First-principles data

| compound | symmetry | case | experiment | method | remark | result |
|---|---|---|---|---|---|---|
| Y2(CN2)3 | C2/m | neutral N vacancy, site 4i at 0.01 0 0.24, N-rich | - | r2SCAN | - | unrelaxed formation energy E<sub>f</sub> 3.92 eV |
| tetragonal Ni<sub>6</sub>GaGe | P4/mmm | - | - | r2SCAN | - | shear modulus μ 101 GPa; elastic modulus (E) 260 GPa; Poisson ratio 0.29; calculated density 9.28 g cm⁻³; bulk modulus (K) 209 GPa; universal anisotropy 0.37 |
| wurtzite cadmium(II) telluride | P6<sub>3</sub>mc | Hg substituting for Cd (HgCd), 1 in 18 | CdTe (P63mc): band gap 1.47 eV (film, UV-Vis absorption) | HISS | - | theoretical largest energy gap near the Fermi level 1.824 eV; theoretical electronic gap between occupied and empty levels 1.824 eV |
| La3In2Ga | P-3m1 | +0.75% uniaxial strain along [11-20] | - | PET-OMAD-S (machine-learned potential) | doubtful: this method may have relaxed the cell to another structure than the given one | lowest zone-centre optic mode frequency (negative when imaginary) 24.77 cm⁻¹ |
| Na3FeS3 | P21/c | - | - | r2SCAN | - | phonon cutoff frequency 396 cm⁻¹; highest LO phonon frequency at Γ 395 cm⁻¹; phonon band center 182 cm⁻¹; Debye temperature from the mean phonon frequency 350 K; largest phonon band gap 44 cm⁻¹; zero-point vibrational energy (ZPVE) 33.9 meV atom⁻¹ |
| cubic barium metastannate | Pm-3m | at 300 K | thermal conductivity 9.7 W/(m K) (polycrystal, 95% dense, 295 K, from thermal diffusivity and heat capacity) | r2SCAN | - | lattice component of thermal conductivity (κ<sub>l</sub>) 8.3 W/m·K; lattice contribution to thermal conductivity in the isotopically pure limit 8.4 W/m·K; phonon thermal conductivity for a grain size of 100 nm 6.1 W/m·K; lattice heat diffusivity 3.4 mm²/s; isochoric volumetric heat capacity 2.43 MJ/(m³ K); heat-capacity-weighted anharmonic phonon linewidth as a percentage of frequency 2.3 |
| (01-12) rhombohedral Tl<sub>2</sub>Zr<sub>3</sub>OF<sub>12</sub> surface | R-3m | outermost layer Tl<sub>2</sub>F<sub>2</sub>, subsurface 2 F, Zr, F, TlF<sub>2</sub> and F, from the bulk band edges | - | r2SCAN | - | surface ionization potential (IP) 6.85 eV |
| orthorhombic Ba<sub>5</sub>(BO<sub>3</sub>)<sub>3</sub>Cl | C222<sub>1</sub> | - | - | r2SCAN | signs depend on the cell's orientation | piezoelectric constant e<sub>14</sub> -0.03 C/m²; piezoelectric constant e<sub>25</sub> -0.29 C/m²; piezoelectric constant e<sub>36</sub> 0.13 C/m² |
| NbW2MoS8 | Pmm2 | +1.2% shear strain between [001] and [100] | - | r2SCAN+D3(BJ) | - | theoretical band gap E<sub>g</sub> 0.00 eV |
| monoclinic TiV<sub>2</sub>S<sub>4</sub> | C2/m | - | - | r2SCAN | - | 44 component of the elastic stiffness tensor in Voigt notation 62.9 GPa; 55 component of the elastic stiffness tensor in Voigt notation 61.5 GPa; 66 component of the elastic stiffness tensor in Voigt notation 59.1 GPa; 15 component of the elastic stiffness tensor in Voigt notation -8.4 GPa; 25 component of the elastic stiffness tensor in Voigt notation 21.8 GPa; 35 component of the elastic stiffness tensor in Voigt notation 25.7 GPa |
| NiAs-type PtSn | P63/mmc | Si substituting for Sn, 1 in 24 | - | r2SCAN | - | substitution energy 0.30 eV |
| RbK2P | Fm-3m, cubic | - | - | PBEsol | without LO-TO splitting | highest-frequency Γ mode without LO–TO splitting 133 cm⁻¹ |
| monoclinic Cu<sub>2</sub>SiTe<sub>3</sub> | Cc | - | - | HSE06 with spin-orbit coupling where it matters, over all directions | - | electron effective mass 0.39 m_e |
| orthorhombic GdY<sub>7</sub>O<sub>12</sub> | I2<sub>1</sub>2<sub>1</sub>2<sub>1</sub> | neutral missing Gd atom (VGd), Gd-rich | - | r2SCAN | - | formation energy 13.49 eV |
| trigonal K<sub>3</sub>CaMn<sub>2</sub>Cl<sub>9</sub> | P-3m1 | - | - | r2SCAN+U+rVV10 | - | E_above_hull 43 meV atom⁻¹; calculated density 2.45 g cm⁻³ |
| cubic WCrMn<sub>4</sub> | F-43m | neutral Mn antisite on the W site (MnW), 24-atom cell | - | PBEsol+DMFT | - | maximum long-time d-shell magnetic moment in the paramagnetic phase 1.521 μB; instantaneous d-shell moment (maximum over sites) 2.619 μB |
| monoclinic Na<sub>2</sub>PmHoSe<sub>4</sub> | P2/m | - | - | r2SCAN+rVV10 shifted to the HSE06 gap | 4f levels left out | theoretical energy difference ΔE (absorption onset minus band gap) 0.81 eV; direct absorption onset at α = 10 μm⁻¹ 3.48 eV; α<sub>direct</sub> at λ = 589 nm 0.00 per μm; theoretical maximum power conversion efficiency of a 0.5 μm thick solar cell from direct absorption 2.7 % |
| Fm-3m PbS(110) on P-4m2 InGaAs2(100) [zincblende (110)], fit 2 | - | - | - | r2SCAN+rVV10 with HSE06 band edges | - | valence band offset (PbS relative to InGaAs<sub>2</sub>) -0.229 eV; conduction band offset (PbS relative to InGaAs<sub>2</sub>) -0.344 eV |
| orthorhombic SrMnSiO<sub>5</sub> | Cmce | - | - | r2SCAN+U | - | net spin moment 0.00 Bohr magnetons per atom |
| Hg2Cd2ZnTe5 | I-4m2 | neutral Hg vacancy, Hg-rich | - | r2SCAN+rVV10 | - | unrelaxed formation energy E<sub>f</sub> 2.00 eV; net moment change 0.0 μB |
| monoclinic CsAgLi<sub>2</sub>Sn<sub>2</sub>S<sub>4</sub> | Cm | - | - | PBEsol | - | static dielectric constant ε<sub>0</sub> 11.3 |
| LiErP4O12 | C2/c | - | - | r2SCAN | - | Li rms displacement from equilibrium along a, ⟨u_a²⟩^(1/2), at 298 K 0.123 Å; u<sub>rms</sub>(Li) along b at 298 K 0.102 Å; rms vibrational amplitude of lithium in the c direction at 298 K 0.115 Å; Er rms displacement from equilibrium along a, ⟨u_a²⟩^(1/2), at 298 K 0.073 Å; u<sub>rms</sub>(Er) along b at 298 K 0.074 Å; rms vibrational amplitude of erbium in the c direction at 298 K 0.073 Å |
| Sc3Ni2Ir | P4/mmm | - | - | r2SCAN | - | lightness in the CIE L*a*b* color space 68; CIELAB red-green coordinate a* 9; CIE b* 5; C* value in CIELAB color space 11 |
| tetragonal Bi<sub>2</sub>SF<sub>4</sub> | P4<sub>2</sub>/mnm | - | - | r2SCAN | has imaginary modes | ion-clamped dielectric constant 7.35; n 2.71; Δn 0.267; reflectivity below the band gap 0.213; α<sub>el</sub> 16.9 Å³ per formula unit; highest infrared-active longitudinal optical mode frequency 364 cm⁻¹ |